According to HSE06, NbMoSi2C4 (space group P3m1) (P3m1 order with 30% unlike pairs) (remark: doubtful: it includes the strain energy of another functional's geometry) has an energy relative to the P3m1 order with 40% unlike pairs of -65.64 meV/atom.
At the r2SCAN level, AlY4SeS2 (space group P2/m) shows an absorption of a small sphere in water (400 to 700 nm) of 27 μm²/μm³ and an absorption of a small sphere in water (700 to 1350 nm) of 9.4 μm²/μm³.
According to r2SCAN+U shifted to the HSE06 gap, CoFr2O3 (space group Cmcm) has a refractive index at long wavelengths of 1.96, an electronic permittivity of 3.83, a refractive index at 589 nm of 2.07, a birefringence at long wavelengths of 0.046, a birefringence at 589 nm of 0.044 and a Abbe number of 9.2.
According to PBEsol+SOC, CoMoNbTi (space group F-43m) has a computed band gap of 0.0 eV.
According to r2SCAN, Ir3RhLa2P4 (space group P-4m2) has a resistivity times mean free path along worst axis of 39.3 ×10⁻¹⁶ Ω m² and a spin polarisation of current of -5 %.
According to r2SCAN+rVV10, a disordered solid solution of As1.267Sb0.733Te3 (space group R-3m) has an energy of formation of 0.0 eV per atom.
According to r2SCAN, Sn2ZnO5 (space group Cmcm) has an electron density of states mass of 0.25 m_e, an effective density of conduction states at 300 K of 3.1e+18 per cm³, a distance to the next conduction band of 2.24 eV, a hole mass of 1.3 m_e, a hole density of states mass of 5.6 m_e and an effective density of valence states at 300 K of 3.3e+20 per cm³.
According to HSE06, SnAt2 (space group C2/m) has a computed band gap of 1.6 eV.
At the MACE-MPA-0 (machine-learned potential) level, GaGd3O (space group Pm-3m) (uniaxial strain ε = -1.2% along [001]) (remark: not the ground state; without LO-TO splitting) shows a top optical phonon of 363 cm⁻¹.
According to r2SCAN, a (100)-oriented FeB2 surface (space group Pnma) (top layer 2 B, then Fe) has a work function of 5.2 eV.
At the r2SCAN level, Rh2Sb (space group Fm-3m) shows a permittivity at 633 nm (ε1) of -4.4 and a permittivity at 633 nm (ε2) of 21.
At the HSE06 level, a (110)-oriented GaGe2Bi surface (space group I-42d) (slab thickness = 4.2 Å) shows a work function of 4.3 eV.
At the r2SCAN with HSE06 band edges level, N on O's site in CaSi(BO3)2 (space group R-3) (in the growth that favours it most) shows a formation energy with Fermi level in mid gap of 2.30 eV.
According to r2SCAN + spin-orbit coupling, RhPbCsCl6 (space group P312) has a valence spin splitting of 91 meV, a valence spin splitting coefficient α of 0.28 eV Å and a conduction spin splitting of 2 meV.
According to r2SCAN, YCuSi (space group P63/mmc) has a lattice constant a of 4.094 Å and a lattice constant c of 7.695 Å. Experiment gives YCuSi (P63/mmc) a = 4.147, c = 7.448 Å (diffraction).
At the r2SCAN level, Sn4InPt3Sr2 (space group P-4m2) shows a quadrupole coupling size (In) of 175 MHz and a highest NQR line (In) of 29.1 MHz.
According to HSE06, the (110) surface of MgSc2S4 (space group Fd-3m) (ending in half a plane of S over half a plane of Sc, half a plane of S and MgScS2, from the bulk band edges) has a surface electron affinity of 4.2 eV.
At the r2SCAN + spin-orbit coupling level, electrons as charge carriers in TaSrSbO6 (space group P-31c) shows a highest power factor over relaxation time (300 K) of 11 ×10¹⁰ W/(m K² s), a highest power factor over relaxation time (600 K) of 20 ×10¹⁰ W/(m K² s) and a highest power factor over relaxation time (900 K) of 27 ×10¹⁰ W/(m K² s).
At the r2SCAN level, Pt3Ni2La (space group P6/mmm) shows an energy of formation of -0.7 eV per atom.
At the r2SCAN+rVV10 level, C16H16N2O4S (space group P2_1) shows an energy above hull of 333 meV/atom, a cohesive energy of 4.84 eV/atom and a density of 1.47 g/cm³.
According to r2SCAN, AuPdSe2 (space group R-3m) has an interband ε2 (3 eV) of 8.2 and an interband ε2 (5 eV) of 7.1.
According to r2SCAN+rVV10, FeNb2S4 (space group P-3m1) has a computed band gap of 0.0 eV.
At the r2SCAN level, Ga2MgSc2 (space group P4/mbm) shows a colour CIELAB (L*) of 78, a colour CIELAB (a*) of 1, a colour CIELAB (b*) of 6 and a colour CIELAB (C*) of 7.
According to r2SCAN, SnY3Se2 (space group C2/m) has an energy of formation of -1.7 eV per atom.
At the r2SCAN+U level, InMnCl2F (space group P4/mmm) shows a hole mass (in the ab plane) of 0.52 m_e and a hole mass (along c) of 0.46 m_e.
According to r2SCAN, TiZr4ScSi4 (space group P4/m) has a volume of 18 Å³ per atom.
According to r2SCAN, AuAgCa2P2 (space group P-6m2) has a permittivity at 633 nm (ε1) of 20 and a permittivity at 633 nm (ε2) of 5.3.
At the DD-RSH-CAM level, the point defect N_O in Au2Sr4BaO8 (space group I4/mmm) shows a transition level above valence band (+1/0) of 2.09 eV, a transition level below conduction band (+1/0) of 2.31 eV, a transition level above valence band (0/-1) of 3.27 eV and a transition level below conduction band (0/-1) of 1.14 eV.
At the r2SCAN+rVV10 level, a (001)-oriented SrSb2 surface (space group P2_1/m) (top layer Sb, then Sr) shows a surface energy of 0.7 J/m².
At the r2SCAN+rVV10 level, F-43m InSb(111)A on R-3m Sr2NI(10-14) shows a work of separation of 0.71 J/m², a shortest distance across of 2.27 Å and an interface dipole of 1.38 eV.
According to r2SCAN+rVV10, MnNiCuTe3 (space group P2_1/m) has a quadrupole coupling size (Ni) of 4.67 MHz, a highest NQR line (Ni) of 2.50 MHz, a field gradient Vzz (Mn) of -0.50 ×10²¹ V/m², a field gradient's asymmetry (Mn) of 0.38, a quadrupole coupling size (Mn) of 3.97 MHz and a highest NQR line (Mn) of 1.16 MHz.
According to r2SCAN+U, BaV2(P2O7)2 (space group P-1) (at 600 K) has a median free path (heat carriers) of 5.4 nm, a median speed (heat carriers) of 2.6 km/s and a median lifetime (heat carriers) of 2.3 ps.